- YbFeO3 in R3c: DFT-HSE06 theoretical band gap 3.89 eV; vs measured: YbFeO3 (orthorhombic, Pnma): optical gap 2.1 eV
- Na2Ni(C5O5)2·6H2O in P-1: DFT-HSE06 theoretical band gap 2.68 eV
- AgRhS2 in P3m1: DFT-HSE06 theoretical band gap 1.56 eV
- Ir2ZrCa in P4/mmm, #123, (001)-plane biaxial strain: -3%: DFT-PBEsol theoretical band gap 0.00 eV
- Hg3ZnS2Te2 in P3m1, +1.2% biaxial strain in the (0001) plane: DFT-PBEsol theoretical band gap 0.00 eV
- lead scandium niobate in C2/m, #12: M06-SX theoretical band gap 3.63 eV; vs measured: Pb2ScNbO6 (alloy, Pm-3m): band gap 3.2 eV (optical absorption edge)
- Sr2OTe in P4/nmm, #129, P = 2 GPa: MGGAC theoretical band gap 2.65 eV
- HgAg2SiSe2S2 in C2, #5: GW (G0W0 from r2SCAN) theoretical band gap 1.33 eV